When Lu (lutetium) (P6₃/mmc) ((0001) biaxial strain, ε = +2%) is calculated with r2SCAN meta-GGA, the lowest optical phonon at the zone centre (negative if imaginary) is 69.63 cm⁻¹, the resistivity from phonons at 300 K (in the basal plane) is 66.32 μΩ cm, the resistivity from phonons at 300 K (along c) is 29.54 μΩ cm, the electron-phonon coupling constant λ is 0.579 and the electrons' mean free path at 300 K is 2.555 nm. In the lab, unstrained Lu (P63/mmc) shows a resistivity of 76.6 μΩ cm (in the basal plane, 295 K, handbook value), a resistivity of 34.7 μΩ cm (single crystal, along c, 298 K) and an electron–phonon coupling constant of 0.31.
When anti-CdI2-type tantalum hemicarbide is calculated with DFT (PBEsol), the lowest optical phonon at the zone centre (negative if imaginary) is 129.0 cm⁻¹, the resistivity from phonons at 300 K (in the basal plane) is 15.96 μΩ cm, the resistivity from phonons at 300 K (along c) is 12.96 μΩ cm, the electron-phonon coupling constant λ is 0.180 and the electrons' mean free path at 300 K is 17.78 nm. When it is measured, the resistivity is 49 μΩ cm (293 K).
When NiCuAl₂ (P4/mmm) is calculated with DFT-LDA, the lowest optical phonon at the zone centre (negative if imaginary) is 154.2 cm⁻¹.
When In2BP2As (I-4m2) is calculated with DFT-LDA, the lowest optical phonon at the zone centre (negative if imaginary) is 45.84 cm⁻¹.
When hcp titanium is calculated with EAM (force field), the lowest optical phonon at the zone centre (negative if imaginary) is 119.3 cm⁻¹.
When cubic BaF2 (Fm-3m) (-2% biaxial strain in the (111) plane) is calculated with DFT (PBEsol), the lowest optical phonon at the zone centre (negative if imaginary) is 182.6 cm⁻¹, the mean lattice thermal conductivity at 300 K is 8.218 W/(m K), the lattice thermal conductivity across the c axis at 300 K is 8.505 W/(m K), the lattice thermal conductivity along the c axis at 300 K is 7.644 W/(m K) and the mean lattice thermal conductivity at 300 K with a single isotope of each element is 8.243 W/(m K). When unstrained BaF2 (Fm-3m) is measured, the thermal conductivity is 12 W/(m K), the thermal conductivity is 11 W/(m K) (single crystal, 300 K) and the thermal conductivity is 11.7 W/(m K).
When LiBiO₃ (lithium bismuthate) (R3̄c) is calculated with MACE-MPA-0 (machine-learned potential), the lowest optical phonon at the zone centre (negative if imaginary) is -132.6 cm⁻¹.
We ran PET-OMat-S (machine-learned potential) on LiLaGeP₂ (Pmmm) and found that its lowest optical phonon at the zone centre (negative if imaginary) is 91.28 cm⁻¹.
When ZrSiTe (zirconium silicon telluride) (P4/nmm) is calculated with DFT (PBEsol), the lowest optical phonon at the zone centre (negative if imaginary) is 84.99 cm⁻¹.
We ran DFT (PBEsol) on B₂AsSb (R3m) (at a pressure of 4 GPa) and found that its lowest optical phonon at the zone centre (negative if imaginary) is 108.6 cm⁻¹, its mean lattice thermal conductivity at 300 K is 318.7 W/(m K), its lattice thermal conductivity across the c axis at 300 K is 371.2 W/(m K), its lattice thermal conductivity along the c axis at 300 K is 213.6 W/(m K) and its mean lattice thermal conductivity at 300 K with a single isotope of each element is 392.9 W/(m K).
We ran PET-OMat-S (machine-learned potential) on TaRuRhAl (P4mm) and found that its lowest optical phonon at the zone centre (negative if imaginary) is 117.5 cm⁻¹.
We ran AM05 on wurtzite ZnS (P63mc) and found that its lowest optical phonon at the zone centre (negative if imaginary) is 70.53 cm⁻¹.
When MoSiC₂ (P6₃mc) is calculated with PET-OMat-S (machine-learned potential), the lowest optical phonon at the zone centre (negative if imaginary) is 71.79 cm⁻¹.
When NbMoRu₆ (P6̄m2) is calculated with MACE-MPA-0 (machine-learned potential), the lowest optical phonon at the zone centre (negative if imaginary) is 93.83 cm⁻¹.
We ran PET-OMAD-S (machine-learned potential) on BeCdZnTe₃ (P3m1) and found that its lowest optical phonon at the zone centre (negative if imaginary) is 31.20 cm⁻¹.
When NiCuAl (I4mm) is calculated with DFT (PBEsol), the lowest optical phonon at the zone centre (negative if imaginary) is 205.8 cm⁻¹.